Calculated properties

r2SCAN shifted to the HSE06 gap run on NaCaAlSi₂O₇ (space group P2₁, No. 4) finished: n(0) = 1.59, clamped-ion dielectric permittivity ε(∞) = 2.54, index of refraction at 589 nm = 1.61, birefringence in the long-wavelength limit = 0.013, 589 nm birefringence = 0.013, Abbe value = 71; vs lab value: NaCaAlSi2O7 (sodium melilite, P-421m): refractive index 1.58 (at 589 nm, in the basal plane)
r2SCAN+rVV10 shifted to the HSE06 gap run on C₂₄H₁₆Cl₄Hg₂N₆ (space group P1̄, No. 2) finished: n(589 nm) at 49° from the a axis = 1.81, refractive index n for 589 nm light polarised at 47° to the c axis = 2.07, n(589 nm) at 43° from the a axis = 2.16
r2SCAN+rVV10 run on C9H14AgN5S3 (space group P63/m) finished: rms vibrational amplitude of silver along a single axis at T = 298 K = 0.199 Å, rms vibrational amplitude of carbon along a single axis at T = 298 K = 0.142 Å, rms vibrational amplitude of nitrogen along a single axis at T = 298 K = 0.155 Å, rms vibrational amplitude of hydrogen along a single axis at T = 298 K = 0.208 Å, rms vibrational amplitude of sulfur along a single axis at T = 298 K = 0.166 Å
r2SCAN run on hollandite TiO₂ (space group I4/m, No. 87) finished: number of electrons in occupied 3d states per Ti atom = 1.9, DOS-weighted average of E − E_VBM over occupied Ti 3d states = -3.09 eV, number of electrons in occupied 2p states per O atom = 4.9, DOS-weighted average of E − E_VBM over occupied O 2p states = -2.26 eV
r2SCAN+rVV10 run on MgZnSe₂ (101) (space group I4̄2d, No. 122), terminated by a half-occupied layer of Se, with Mg beneath, from the bulk band edges finished: surface EA = 3.69 eV
r2SCAN run on Sc₅MnIr₆ (space group Immm, No. 71) finished: electronic density of states N(E_F) with SO coupling = 0.24 per eV per atom, SOC-corrected cohesive energy = 6.11 eV per atom
r2SCAN run on MgBeS₂ (space group Cm, No. 8), calculated at 600 K finished: 50% thermal conductivity accumulation frequency = 89 cm⁻¹, 90% thermal conductivity accumulation frequency = 223 cm⁻¹
r2SCAN run on quadruple perovskite SrCu₃Ru₄O₁₂ (remark: without LO-TO splitting) finished: highest phonon wavenumber at q = 0 (without LO–TO splitting) = 590 cm⁻¹
r2SCAN+rVV10 run on Sc₄MgSb₅ (space group Immm, No. 71) finished: C_abs/V of a small sphere in water (400–700 nm) = 13 μm²/μm³, C_abs/V of a small sphere in water (700–1350 nm) = 5.4 μm²/μm³
HSE06 with spin–orbit coupling run on CuTaO₃ (space group R3̄, No. 148), free carriers (electrons) finished: thermoelectric power at 300 K and a carrier density of 1e+18 cm⁻³ = -758 μV/K, thermoelectric power at 300 K and a carrier density of 1e+19 cm⁻³ = -559 μV/K, thermoelectric power at 300 K and a carrier density of 1e+20 cm⁻³ = -362 μV/K, thermoelectric power at 300 K and a carrier density of 1e+21 cm⁻³ = -169 μV/K
r2SCAN+U+rVV10 run on RbTiBr₃ (001) (space group P1̄, No. 2), RbBr-terminated, with 2 Br beneath finished: specific surface energy = 0.17 J m⁻²
r2SCAN run on LaCuTeS (space group P2₁/c, No. 14) finished: phonon thermal conductivity κ_ph in the direction where it is highest, from the Boltzmann equation with r2SCAN at 300 K = 2.23 W/(m·K)
HSE06 run on Sr₂Ta₂O₇ (space group Cmc2₁, No. 36) finished: calculated bandgap energy = 4.49 eV; vs lab value: Sr2Ta2O7 (Cmcm): band gap 4.6 eV
r2SCAN run on CaIr₂As₂ (space group P3₂21, No. 154) finished: As NQCC (absolute value) = 62.3 MHz, highest zero-field quadrupole resonance frequency of the As nuclei = 31.8 MHz
HSE06 run on TlPbVCl6 (space group P312) finished: calculated direct band gap = 2.45 eV, calculated band gap with SOC = 2.41 eV
r2SCAN run on Mg₂WO₅ (100) (space group Cmcm, No. 63), Mg₂WO₅-terminated, with Mg₂WO₅ beneath finished: perpendicular relaxation of the outermost tungsten atoms away from the slab's central plane = 0.01 Å
r2SCAN run on SrHf(BO3)2 (space group R-3) finished: maximum phonon wavenumber = 1401 cm⁻¹, highest Γ-point LO phonon wavenumber = 1401 cm⁻¹, average phonon frequency = 505 cm⁻¹, Debye temp. (from avg. phonon frequency) = 968 K, largest frequency gap in the phonon band structure = 226 cm⁻¹, zero-point vibrational energy (ZPVE) = 93.8 meV/atom
r2SCAN+rVV10 run on C₁₆H₁₀CrO₆S (space group P2₁/m, No. 11) finished: number of electrons in occupied 2p states per O atom = 4.3, DOS-weighted average of E − E_VBM over occupied O 2p states = -6.20 eV, number of electrons in occupied 3p states per S atom = 3.8, DOS-weighted average of E − E_VBM over occupied S 3p states = -3.24 eV
r2SCAN+rVV10 run on Fm-3m LaBi(100) on Fm-3m CaO(100), fit 2 (remark: this method failed a lab check: work of separation) finished: interface separation energy = 0.583 J m⁻²
r2SCAN run on ScVO₄ (space group P2/c, No. 13), calculated at 300 K finished: phonon thermal conductivity along the a axis = 3.5 W/(m·K), lattice contribution to the b-axis thermal conductivity = 2.0 W/(m·K), lattice part of the thermal conductivity along c = 4.0 W/(m·K)
r2SCAN run on SrRh₂GeP (space group I4mm, No. 107) finished: number of electrons in occupied 3p states per P atom = 3.7, normalized first moment of the occupied P 3p projected density of states about E_F = -4.68 eV
r2SCAN run on KPtAtO₆ (space group P312, No. 149) finished: effective mass of electrons = 3.00 m_0
the RPA on formation and cohesion (on r2SCAN's orbitals) run on Mg₃Rh₄Al (space group Im3̄m, No. 229) finished: RPA formation energy = -0.63 eV per atom, atomisation energy per atom within the random phase approximation (RPA) = 4.37 eV per atom
r2SCAN run on GaSiF₅ (space group Immm, No. 71) (remark: elastically unstable) finished: 44 component of the elastic stiffness tensor in Voigt notation = 2.1 GPa, 55 component of the elastic stiffness tensor in Voigt notation = -2.3 GPa, 66 component of the elastic stiffness tensor in Voigt notation = 12.6 GPa
r2SCAN run on Nb₃GeC (space group Cmcm, No. 63) finished: plasma frequency = 3.49 eV, rms electron group velocity at E_F = 3.87 ×10⁵ m/s, electrical resistivity times electron MFP = 17.7 ×10⁻¹⁶ Ω m², minimum plasma energy ħω_p = 2.78 eV, maximum Drude plasma frequency = 4.56 eV, ρ × λ (best axis) = 11.6 ×10⁻¹⁶ Ω m²
r2SCAN run on PtAg₃ (space group I4/mmm, No. 139) finished: B_0 = 136 GPa
r2SCAN with HSE06 band edges run on olivine-type Mg₂GeSe₄, F dopant on a Se site (FSe), Wyckoff 8d, x = 0.17, y = 0.52, z = 0.25, optimal growth conditions for forming this defect finished: defect formation energy of the +1 charge state for E_F at the valence band edge = 0.66 eV, defect formation energy of the 0 charge state for E_F at the valence band edge = 1.97 eV, defect formation energy of the -1 charge state for E_F at the valence band edge = 3.35 eV
r2SCAN run on Sr2PtZn2 (space group C2/m) finished: Sr 4d partial density of states at the Fermi level per eV per Sr atom = 0.73, Pt 5d partial density of states at the Fermi level per eV per Pt atom = 0.17, Zn 3d partial density of states at the Fermi level per eV per Zn atom = 0.007
PBEsol run on Ti₂Cr (space group Cmcm, No. 63), (001) in-plane biaxial strain of -1% (remark: without LO-TO splitting) finished: highest phonon wavenumber at q = 0 (without LO–TO splitting) = 278 cm⁻¹
r2SCAN+rVV10 run on C₉H₆O₈Pb₂ (space group P1̄, No. 2) finished: electron effective mass m_e* at 16° to [11̄1] = 2.5 m_0, electron effective mass m_e* at 23° to [110] = 3.9 m_0, electron effective mass m_e* at 5° to [11̄1̄] = 10 m_0
HSE06 run on IrPSe (space group Pbca, No. 61) finished: calculated bandgap energy = 2.33 eV
r2SCAN run on Fe₂PdO (space group Ima2, No. 46) finished: mean Bader atomic volume of iron = 10.9 Å³, mean Bader atomic volume of palladium = 18.9 Å³, mean Bader atomic volume of oxygen = 10.9 Å³